Calculated properties

Q: What does r2SCAN give for Pt5Co4Fe (No. 47)?
A: The Fe 3d PDOS at E_F (states/eV/Fe atom) is 0.57, the Co 3d PDOS at E_F (states/eV/Co atom) is 0.90 and the Pt 5d PDOS at E_F (states/eV/Pt atom) is 0.26.

Q: What does PBEsol give for PbLi4P2 (No. 166)?
A: The cell volume per atom is 18.7 A^3/atom.

Q: What does r2SCAN give for ReTi2Zr6 (No. 12)?
A: The bulk modulus B_0 is 104 GPa.

Task: estimate the EAM (force field) result for Mo2PtCo (Pmm2) (remark: without LO-TO splitting).
Answer: highest optical phonon frequency at Γ 209 cm⁻¹

Task: estimate the r2SCAN result for Sn5Rh4 (No. 69).
Answer: CIE 1976 lightness 80, CIE a* 0.00, yellowness (b*) 6 and CIE 1976 a,b chroma 6

Task: estimate the PBEsol result for AlSnF5 (No. 71).
Answer: median of the energy distribution of optical transitions 7.833 eV

Q: What does r2SCAN give for GaRhY (No. 62)?
A: The bare intraband plasma frequency ħω_p is 3.74 eV, the minimum Drude plasma frequency over polarization directions is 1.97 eV, the energy of the lowest plasmon mode is 14.21 eV, the localised surface plasmon Q factor (−ε_1/ε_2) for 633 nm light is 0.04, the solar absorptance of an opaque sample is 40 % and the T_vis of a 10 nm film is 27 %.

Q: What does mTASK give for Bi2Cs3Br9 perovskite (+3% biaxial strain in the (0001) plane)?
A: The computed VBM–CBM gap is 3.85 eV.
In experiments on unstrained Bi2Cs3Br9 (layered vacancy-ordered perovskite, P-3m1), the optical gap is 2.46 eV (powder, UV-vis reflectance).

Q: What does r2SCAN give for ZnCuYP2 (No. 156)?
A: The occupation n_4d per Y atom is 2.1, the occupation n_3d per Cu atom is 9.7, the normalized first moment of the occupied Cu 3d projected density of states about the VBM is -3.36 eV, the occupation n_3d per Zn atom is 10, the normalized first moment of the occupied Zn 3d projected density of states about the VBM is -8.17 eV and the occupation n_3p per P atom is 4.3.

Q: What does r2SCAN give for Ru5NiNb6 (No. 12)?
A: The CIE 1976 lightness is 82, the CIE a* is 1, the yellowness (b*) is 1 and the CIE 1976 a,b chroma is 1.

Q: What does r2SCAN give for Au5Cu4Pd2 (No. 2)?
A: The average QTAIM charge of Pd is -0.09 e, the average QTAIM charge of Cu is 0.36 e and the average QTAIM charge of Au is -0.25 e.

Q: What does r²SCAN with HSE06 band edges give for N on As's site in IrSbAs (P21/c) (in the growth that favours it most) (remark: further charges may be stable)?
A: The formation energy at the VBM for charge state +2 is 3.73 eV, the formation energy at the VBM for charge state +1 is 3.53 eV, the formation energy at the VBM for charge state 0 is 3.46 eV and the formation energy at the VBM for charge state -2 is 6.12 eV.

Q: What does r²SCAN+rVV10 give for tetragonal TaO2(110)/tetragonal AgLaOS(001)?
A: The minimum atom–atom distance between film and substrate is 2.29 Å and the interface dipole is -0.60 eV.

Task: estimate the r2SCAN result for AlAuNi2 (No. 123).
Answer: g(E_F) 0.50 per eV per atom

Task: estimate the r2SCAN result for Sn3Ca2 (No. 64).
Answer: cell volume per atom 29.6 A^3/atom

Task: estimate the r2SCAN result for AlAuTi4N2 (No. 187).
Answer: bulk modulus B_0 177 GPa

Q: What does MACE-MPA-0 (machine-learned potential) give for AlTi4SiC2 (No. 187)?
A: The lowest Γ-point phonon frequency excluding acoustic modes (imaginary reported as negative) is 99.15 cm⁻¹.

Q: What does r²SCAN+rVV10 give for AuSb4Te7 (P-3m1)?
A: The interband contribution to ε_2 at 3 eV is 17 and the interband contribution to ε_2 at 5 eV is 2.7.

Q: What does r2SCAN give for GaTi2Si3 (No. 38)?
A: The cell volume per atom is 14.6 A^3/atom.

Q: What does HSE06 give for rutile ZnF2?
A: The high-frequency dielectric constant is 2.30, the refraction index is 1.52, the double refraction is 0.031, the sub-bandgap reflectance is 0.042 and the high-frequency polarizability α_∞ is 2.50 Å³ per formula unit.
In the lab, it shows a refractive index of 1.497 (rutile, single crystal).

Task: estimate the r2SCAN result for RaCo2N2 (I4/mcm).
Answer: cell volume per atom 17.3 A^3/atom

Task: estimate the r2SCAN result for Li2PaTiSe4 (P2/m).
Answer: unscreened plasma frequency 0.35 eV, r.m.s. Fermi speed 1.89 ×10⁵ m/s, resistivity–mean free path product (ρλ) 804 ×10⁻¹⁶ Ω m², minimum plasma energy ħω_p 0.07 eV, ω_p,max 0.51 eV and ρ × λ (best axis) 375 ×10⁻¹⁶ Ω m²

Task: estimate the r2SCAN result for Ba3Mg4Ga4 (Immm).
Answer: logarithmic derivative of the magnetic moment with respect to volume 0.27 and bulk modulus under hydrostatic loading 32.6 GPa

Task: estimate the r²SCAN+SOC result for WNbTa2C2 (No. 156).
Answer: DOS within ~0.2 eV of E_F 0.299 states/eV per atom

Q: What does r²SCAN+D3(BJ) give for a Bi dopant on a S site (site 5 of 7) in W2Ta2S7Te (No. 156) (1 in 21)?
A: The unit-cell parameter a is 3.270 Å, the cell length c is 25.46 Å, the ⟨d_NN⟩ (dopant site, 3-fold coordination) is 3.104 Å and the atomic volume change ΔΩ/Ω_0 is 0.443 %.

Task: estimate the r²SCAN with HSE06 band edges result for a Cd-on-Bi antisite defect in Cd2BiAg3O6 (No. 12) (in equilibrium with the phases into which the crystal would decompose) (remark: further charges may be stable).
Answer: formation energy ΔE_f with the Fermi level at the center of the bandgap 3.61 eV

Q: What does r2SCAN give for a Mo dopant on a Ta site in Co4RhTa (No. 216) (1 in 4) (remark: doubtful)?
A: The DOS within ~0.4 eV of E_F is 0.982 states/eV per atom, the spin polarization P close to the Fermi level is -58.12 %, the net μ_spin per cell is 28.3 μB and the largest single-site spin moment (m_max) is 1.901 μB.

Q: What does r2SCAN give for Ni5Sb2 (No. 12)?
A: The C11 is 246 GPa, the C12 is 130 GPa, the C13 is 122 GPa, the C22 is 200 GPa, the C23 is 145 GPa and the C33 is 266 GPa.

Task: estimate the the Bethe-Salpeter equation (on r²SCAN's bands, from HSE06's gap) result for MgZn2O3 (Cmc21) (gap: HSE06).
Answer: first optically allowed excitonic transition energy (using the HSE06 bandgap) 3.15 eV

Task: estimate the r2SCAN result for ZnFeCaP (No. 129).
Answer: EFG V_zz (Zn) 1.92 ×10²¹ V/m², asymmetry parameter of the electric field gradient at Zn 0.78, magnitude of the Zn quadrupole coupling constant 5.65 MHz, highest nuclear quadrupole resonance frequency of zinc 1.55 MHz, EFG V_zz (P) 1.09 ×10²¹ V/m² and asymmetry parameter of the electric field gradient at P 0.07

Task: estimate the r2SCAN result for the (210) surface plane of rocksalt CsF (outermost layer a half-occupied layer of CsF, subsurface CsF).
Answer: surface energy per unit area 0.24 J/m²

Task: estimate the r2SCAN result for Ta4Nb4MnFe (Cmmm) (+0.8% uniaxial strain along [010]).
Answer: unit-cell parameter a 4.480 Å, unit-cell edge length b 16.37 Å, cell length c 4.481 Å, density ρ 12.19 g/cc, mean nearest-neighbour distance 2.735 Å and shortest bond length from Fe to its first coordination sphere 2.699 Å